compound & symmetry & case & observed & theory & remark & result \\
\hline
tetragonal La2YAl2 & P4/mbm & - & - & r²SCAN & - & ε_2^inter(0.5 eV) 40; ε_2^inter(0.75 eV) 56; ε_2^inter(1 eV) 48; ε_2^inter(1.25 eV) 31; ε_2^inter(1.5 eV) 18; ε_2^inter(2 eV) 13 \\
orthorhombic CsAcZnSe3 & Cmcm & - & - & r2SCAN+rVV10 & - & unsigned quadrupole coupling constant (QCC) of Zn 16.1 MHz; Zn NQR frequency ν_NQR (highest line) 4.82 MHz; actinium electric field gradient (V_zz) 14.5 ×10²¹ V/m²; EFG asymmetry parameter η at the Ac site 0.23 \\
monoclinic Gd3InTa12O36 & Cm & - & - & r²SCAN & the magnetic order is undecided & magnetic moment 0.13 μB per atom \\
cubic Ti4Co3IrP4 & P-43m & in the Ti4Co3IrAs4 lattice & - & HSE06 & - & strong-absorption onset (α = 10 μm⁻¹) 2.692 eV; reflectance at 589 nm 39.48 %; optical constant n at 589 nm 4.382; optical constant n at 193 nm 1.779; extinction coefficient at 193 nm 1.965 \\
TaIrAl & I4mm & - & - & LDA & - & density of states N(E) averaged over approximately E_F ± 0.2 eV 0.606 states/eV per atom; average electron speed at the Fermi level 4.152 10⁵ m/s \\
monoclinic Na2MgSiO4 & Pc & - & - & r²SCAN & signs depend on the cell's orientation & piezoelectric coefficient e31 0.03 C/m²; piezoelectric coefficient e32 -0.07 C/m²; piezoelectric coefficient e33 0.01 C/m²; piezoelectric coefficient e35 0.33 C/m² \\
spinel Sn3N4 & Fd-3m & - & - & r2SCANh & - & volume 13.0 Å³/atom \\
rhombohedral Sr2ZnAl & R3m & - & - & GGA-PBEsol & - & lowest zone-center optical phonon frequency (negative if imaginary) 74.01 cm-1; e-ph resistivity at room temperature (I ∥ ab) 40.52 micro-ohm cm; ρ_ph(300 K) along c 42.07 micro-ohm cm; e-ph coupling constant 0.432; electron mean free path at room temperature 4.403 nm \\
LiMgIrCl6 & P-31c & - & - & r²SCAN & - & formation energy relative to the convex hull 31 meV atom⁻¹; E_coh per atom 3.50 eV atom⁻¹; ρ 3.81 g cm⁻³; heat of formation with spin-orbit effects included -1.481 eV atom⁻¹ \\
antifluorite dipotassium selenide & Fm-3m & at 300 kelvin & - & r2SCAN+rVV10 & - & third-order anharmonic force in classically sampled thermal configurations as a percent of the harmonic force 28; % of heat-carrying phonon scattering from 4ph processes 16; 100 × κ_C/(κ_P + κ_C) 2 \\
tetragonal UOCl4 & I4/m & - & - & r2SCAN+rVV10 shifted to the HSE06 gap & - & n_⊥c (λ = 589 nm) 2.22; refractive index n in the crystallographic c direction at λ = 589 nm 2.02 \\
rhombohedral La3BiSn4O14 & R-3m & - & - & r2SCAN shifted to the HSE06 gap & - & n_⊥c (λ = 589 nm) 2.10; refractive index n in the crystallographic c direction at λ = 589 nm 2.08 \\
orthorhombic barium metaniobate & Pbam & - & BaNb2O6 (C2221): band gap 3.77 eV (powder, diffuse reflectance) & r2SCAN+D3(BJ)-ATM & - & theoretical bandgap 3.10 eV \\
amorphous Si60Al32Zr8 oxynitride with 51% N & - & - & - & r²SCAN & a learned potential made the glass & ε_s 8.739 \\
orthorhombic RhPd2Al4 & Cmmm & - & - & r²SCAN & - & ΔH_f -0.85 eV atom⁻¹ \\
Sc6As3TeS2 & C2/m & - & - & r²SCAN & - & ΔH_f -1.72 eV atom⁻¹ \\
trigonal Zr3S2Se2Te2 & P3m1 & - & - & rev-vdW-DF2 & - & ΔH_f -1.14 eV atom⁻¹ \\
Ca3IrIn & Fmmm & - & - & r²SCAN & - & nearest-neighbour spacing d(In–In) 2.79 Å; Ca–Ir nearest-neighbor distance 2.88 Å \\
trigonal Ga3AlP2As2 & P3m1 & - & - & GGA-PBEsol & doubtful & static ε_r 12.9 \\
h-boron nitride & - & at 300 kelvin & - & r2SCAN+rVV10 & - & median phonon mean free path for heat conduction 74 nm; median v_g of heat-carrying phonons 11 km/s; median lifetime of heat-carrying phonons 6.6 ps \\
tetragonal Mg2CdZnSe4 & I-42m & p-type transport & - & r2SCAN + SOC & - & 900 K Seebeck coefficient when doped to 1e+18 carriers per cubic centimeter 722 μV K⁻¹; 900 K Seebeck coefficient when doped to 1e+19 carriers per cubic centimeter 524 μV K⁻¹; 900 K Seebeck coefficient when doped to 1e+20 carriers per cubic centimeter 329 μV K⁻¹; 900 K Seebeck coefficient when doped to 1e+21 carriers per cubic centimeter 156 μV K⁻¹ \\
tetragonal Ta5W4Pt & P4/mmm & - & - & r²SCAN & - & ΔH_f -0.20 eV atom⁻¹ \\
a-Si-Al-Ti-O-N (cation ratio Si:Al:Ti = 80:14:6, N/(N+O) = 0.3) & - & - & - & a learned potential & - & mass density 2.615 g cm⁻³; atomic density 76.732 atoms/nm³; average coordination number of the cations 4.058 \\
VNiSi & Pnma & neutral Ni vacancy, Ni-rich & - & r²SCAN & - & energy of formation 2.18 eV \\